{"compound": "HfSiO4", "space_group": "I41/amd", "system": "start: r²SCAN", "observed": "HfSiO4 (amorphous): band gap = 6.0 eV", "method": "GW (G0W0@r²SCAN)", "calculated band gap [eV]": 8.22}
{"compound": "Pd5Pt5Ru2", "space_group": "Pmma", "system": "2 + 2 superlattice", "method": "DFT (r2SCAN)", "average nearest-neighbor distance around Pd (CN = 12) [Å]": 2.765}
{"compound": "PbCd4S3Se2", "space_group": "C2/m", "method": "DFT (r2SCAN)", "length of lattice vector a [Å]": 13.25, "b [Å]": 3.981, "lattice constant c [Å]": 9.804, "ρ_calc [g/cm³]": 6.709, "mean distance to the closest neighbouring atom [Å]": 2.751, "conventional-cell β [deg]": 119.3}
{"compound": "Ti6ZnAl", "space_group": "Pm-3", "method": "DFT (r2SCAN)", "ρ_calc [g/cm³]": 4.838, "mean distance to the closest neighbouring atom [Å]": 2.593, "length of lattice vector a [Å]": 5.069, "⟨d⟩ from the Al site to its 12 NNs [Å]": 2.839}
{"compound": "Sr(SCN)2", "space_group": "C2/c", "system": "fluorine-for-sulfur substitution", "method": "r²SCAN with HSE06 band edges", "(+/0) thermodynamic transition level above the valence band edge [eV]": 1.02, "(+/0) thermodynamic transition level below the conduction band edge [eV]": 3.99, "(0/-) thermodynamic transition level above the valence band edge [eV]": 1.03, "(0/-) thermodynamic transition level below the conduction band edge [eV]": 3.98}
{"compound": "InGeS3", "space_group": "C2/m", "system": "electron transport", "method": "r²SCAN+SOC", "remark": "The undoped crystal's own electrons and holes change the coefficient by 10 μV/K or more up to 10¹⁸ per cm³ at 900 K, and the second set's often at heavier doping and lower temperature too. Those values hang on the gap, and on giving electrons and holes the same relaxation time. r2SCAN usually makes a gap too narrow. HSE06 gives these bands a gap of 1.41 eV", "thermopower at 600 K for a doping level of 1e+18 cm⁻³ [μV K⁻¹]": -557, "thermopower at 600 K for a doping level of 1e+19 cm⁻³ [μV K⁻¹]": -361, "thermopower at 600 K for a doping level of 1e+20 cm⁻³ [μV K⁻¹]": -180, "thermopower at 600 K for a doping level of 1e+21 cm⁻³ [μV K⁻¹]": -45}
{"compound": "monoclinic AgSbS2", "space_group": "C2/c", "system": "started as C2", "observed": "volume = 23.17 Å³/atom (diffraction)", "method": "DFT (PBEsol)", "atomic volume [Å³/atom]": 22.1}
{"compound": "Sn6Si3Ge", "space_group": "R3m", "system": "at 6 GPa", "method": "DFT (r2SCAN)", "remark": "without LO-TO splitting", "ω_max(Γ) [1/cm]": 399}
{"compound": "Fe2ZnGa3Ge2", "space_group": "P21/c", "system": "double counting: fixed, kelvin: 600", "method": "PBEsol+DMFT at 600 K with a fixed double counting", "magnetic-ion PDOS normalized to the total DOS at the poorer DMFT gap edge (0 when the gap is absent or determined by a wide band) [%]": 0.00}
{"compound": "Ta6Nb3Au", "space_group": "P21/m", "method": "DFT (r2SCAN)", "ΔE_f [eV per atom]": -0.04}
{"compound": "Co4Rh5Pt", "space_group": "Amm2", "method": "DFT (r2SCAN)", "ΔE_f [eV per atom]": -0.01}
{"compound": "Ca4AuSn8", "space_group": "Pmm2", "method": "DFT (r2SCAN)", "ΔE_f [eV per atom]": -0.45}
{"compound": "Y4PSe2S", "space_group": "P2/m", "system": "bromine-for-sulfur substitution, 1 in 4", "method": "rev-vdW-DF2", "near-Fermi-level density of states (DOS, window half-width ≈ 0.4 eV) [states/eV per atom]": 0.407}
{"compound": "FeCrIrO6", "space_group": "P-31c", "system": "at 300 K", "method": "r²SCAN+U", "κ_L along a in a single 100 nm grain [W/(m·K)]": 4.2, "lattice thermal conductivity along the b axis within a single 100 nm grain [W/(m·K)]": 4.2, "lattice thermal conductivity κ_L of an individual 100 nm crystallite along the c axis [W/(m·K)]": 4.3}
{"compound": "Cu3PdSbSe5", "space_group": "P212121", "method": "HSE06+D3", "calculated band gap [eV]": 0.52}
{"compound": "SnS2", "space_group": "R-3m", "system": "sheet, 1 layer", "method": "HSE06+D3", "energy of cleavage [J m-2]": 0.21}